| Formula | Symmetry | System | Functional | Remark | Result | experiment |
|---|---|---|---|---|---|---|
| A15 Zr3Au | Pm-3n | +3% biaxial strain in the (111) plane | OFR2 | - | D(E) averaged from about 0.2 eV below to about 0.2 eV above EF 1.000 states/eV per atom | - |
| NbBSe | R-3m | +0.75% uniaxial strain along [1-100] | rVV10 | - | min. optical phonon freq. at Γ (imag. as negative) 97.21 1/cm | - |
| B3 AlSb(100) covered by cubic NaCl(100) | - | - | r²SCAN+rVV10 with HSE06 band edges | - | valence band discontinuity ΔEv (positive if higher in NaCl) -4.61 eV; conduction band discontinuity ΔEc (positive if higher in NaCl) 0.520 eV | - |
| monoclinic LuGdO3 | C2, no. 5 | - | r2SCAN | - | mean atomic volume 14.8 Å3/atom | - |
| monoclinic Pb7O7BBr3 | C2/c, no. 15 | at the r²SCAN equilibrium geometry | B3LYP | it relaxed far from the starting structure | calculated energy band gap 3.28 eV | - |
| hexagonal In3CuPd2Mg3 | P-62m, no. 189 | - | r2SCAN | - | D(EF) 0.33 per eV per atom | - |
| trigonal ordered Hg0.5Cd0.5Se | P3m1, no. 156 | evaluated at temperature T = 300 K | r²SCAN+rVV10 | - | frequency at which the normalised accumulated lattice thermal conductivity reaches 50% 36 1/cm; frequency at which the normalised accumulated lattice thermal conductivity reaches 90% 95 1/cm | - |
| La2MgSn8 | P4/mmm | - | r2SCAN | - | ⟨q_Bader⟩(La) 1.34 e; ⟨q_Bader⟩(Mg) 1.54 e; ⟨q_Bader⟩(Sn) -0.53 e | - |
| 8H-SiC | P63mc | +0.5% biaxial strain in the (0001) plane | r2SCAN | - | out-of-plane strain normal to (0001) -0.084 % | - |
| trigonal Al2RhNi | P3m1, no. 156 | - | r2SCAN | - | D(E) averaged from about 0.2 eV below to about 0.2 eV above EF 0.577 states/eV per atom; ⟨vF⟩ 4.176 10⁵ m/s; direction-averaged ωp 5.093 eV; intraband plasma frequency ωp (E ∥ ab) 5.737 eV; bare c-axis plasma frequency ωp,c 3.465 eV; ρ0λ averaged over transport directions 9.720 10⁻¹⁶ Ω m² | - |
| monoclinic BaSiP2O8 | C2/m, no. 12 | free carriers (electrons) | r²SCAN + SOC | - | maximum S²σ/τ at 300 K 3.0 ×10¹⁰ W/(m K² s); maximum S²σ/τ at 600 K 8.1 ×10¹⁰ W/(m K² s); maximum S²σ/τ at 900 K 14 ×10¹⁰ W/(m K² s) | - |
| IrRh2Pt | I-4m2 | - | SevenNet-l3i5 (machine-learned potential) | without LO-TO splitting | ω_max(Γ) 186 1/cm | - |
| tetragonal TcThAsN | P4/nmm, no. 129 | - | r2SCAN | - | calculated energy band gap 0.00 eV | - |
| rhombohedral Ti9Mg7N16 | R-3m, no. 166 | - | r2SCAN | - | formation enthalpy -1.62 eV/atom | - |
| orthorhombic MgTe2O5(001) covered by cubic TiPtGe(110) | - | - | r²SCAN+rVV10 with HSE06 band edges | - | valence band discontinuity ΔEv (positive if higher in TiPtGe) 1.07 eV; conduction band discontinuity ΔEc (positive if higher in TiPtGe) -0.70 eV | - |
| orthorhombic C6H12CuN2O8 | Fdd2, no. 43 | - | r²SCAN+rVV10 | - | K/G 2.19; longitudinal sound velocity vL 4.69 km/s; shear-wave speed cs 2.50 km/s; average elastic wave velocity vm 2.79 km/s; Debye temperature (ΘD) 407 K; lower limit of lattice thermal conductivity 1.3 W/m·K | - |
| spinel Ti2ZnO4 | - | ε_biax = -2% in the (111) plane | GFN1-xTB (tight binding) | - | D(E) averaged from about 0.4 eV below to about 0.4 eV above EF 1.237 states/eV per atom; E_strained − E_unstrained 3.678 meV per atom; average in-plane stress (tensile positive) -3.312 GPa | - |
| trigonal TmPbCsBr6 | P312, no. 149 | - | r²SCAN+rVV10 shifted to the HSE06 gap | 4f levels left out | direct optical absorption onset E_onset at 1 μm⁻¹ 4.94 eV; calculated energy difference ΔE (absorption onset minus band gap) 0.01 eV; direct optical absorption onset E_onset at 10 μm⁻¹ 5.04 eV; optical absorption coefficient for vertical transitions at a wavelength of 589 nm 0.00 per μm; theoretical maximum power conversion efficiency of a 0.5 μm thick solar cell from direct absorption 0.0 % | - |
| orthorhombic NiAl3 (nickel trialuminide) | Cmcm, no. 63 | - | r2SCAN | - | ε2 at 0.5 eV excluding the intraband (Drude) term 56; ε2 at 0.75 eV excluding the intraband (Drude) term 56; ε2 at 1 eV excluding the intraband (Drude) term 40; ε2 at 1.25 eV excluding the intraband (Drude) term 49; ε2 at 1.5 eV excluding the intraband (Drude) term 37; ε2 at 2 eV excluding the intraband (Drude) term 24 | - |
| NiSc3I3 | P21/m | - | HSE06 | - | calculated energy band gap 0.00 eV | - |
| β-magnesium silver antimonide | - | - | HSE06 | - | formation enthalpy -0.28 eV/atom | - |
| MnSc2Se4 | Fd-3m | - | r2SCAN | - | largest local moment 4.30 Bohr magnetons; magnetic polarization J 0.00 T; energy advantage of parallel spin alignment over the best alternative arrangement -5 meV per magnetic atom | ordered moment 3.57 μB (for Mn, 1.25 K, neutron powder diffraction), saturation moment per atom 0.6786 μB (single crystal, in a saturating field, 0.5 K, pulsed-field magnetization to 23 T) |
| tetragonal Nb2CuLaO7Br | P4/mmm, no. 123 | - | r2SCAN | has imaginary modes; without LO-TO splitting | ω_max(Γ) 998 1/cm | - |
| orthorhombic AlGaMn | Amm2, no. 38 | - | r2SCAN | - | formation enthalpy -0.17 eV/atom | - |
| CuFe2GeC2O4F12 | C2/m | - | r²SCAN+rVV10 | - | theoretical density 3.32 g cm⁻³; energy relative to competing phases 42 meV per atom; energy of cohesion 4.68 eV/atom | - |
| body-centered cubic Mo(110) on an orthorhombic SrZnO2(100) substrate | - | - | r²SCAN+rVV10 | - | shortest interatomic distance across the interface 1.80 Å; interface dipole potential step ΔV 1.67 eV | - |
| tetragonal BaKSbO4 | I4mm, no. 107 | - | r2SCAN | - | mean Bader basin volume V_Bader of K 17.9 Å3; mean Bader basin volume V_Bader of Ba 24.0 Å3; mean Bader basin volume V_Bader of Sb 9.0 Å3; mean Bader basin volume V_Bader of O 14.5 Å3 | - |
| tetragonal Zn3S2Te | I-4m2, no. 119 | ε_biax = +1.2% in the (001) plane | LDA | - | E_strained − E_unstrained 1.605 meV per atom; average in-plane stress (tensile positive) 1.067 GPa | - |
| monoclinic ordered CuGaS0.5Te1.5 | C2, no. 5 | shear strain of +3.6% between the [100] and [010] directions | r2SCAN | - | min. optical phonon freq. at Γ (imag. as negative) 63.26 1/cm | - |
| monoclinic Zr4CO3 | P2/m, no. 10 | - | r2SCAN | - | room-temperature resistivity 35.9 μΩ·cm | - |
| t-ZrO2(001) on a PuBr3-type DyCl3(001) substrate, coincidence cell 2 | - | - | r²SCAN+rVV10 | - | work of separation 0.475 J m⁻²; shortest interatomic distance across the interface 2.27 Å; interface dipole potential step ΔV -0.837 eV | - |
| sperrylite (platinum diarsenide) | - | - | r²SCAN + SOC | The undoped crystal's own electrons and holes change the coefficient by 10 μV/K or more up to 10¹⁹ per cm³ at 600 K and up to 10¹⁹ at 900 K, and the second set's often at heavier doping and lower temperature too. Those values hang on the gap, and on giving electrons and holes the same relaxation time. r2SCAN usually makes a gap too narrow. HSE06 gives these bands a gap of 0.64 eV | intrinsic electron or hole concentration at 300 K 8.7e+15 cm⁻³; intrinsic electron or hole concentration at 600 K 1.1e+18 cm⁻³; intrinsic electron or hole concentration at 900 K 8.2e+18 cm⁻³ | - |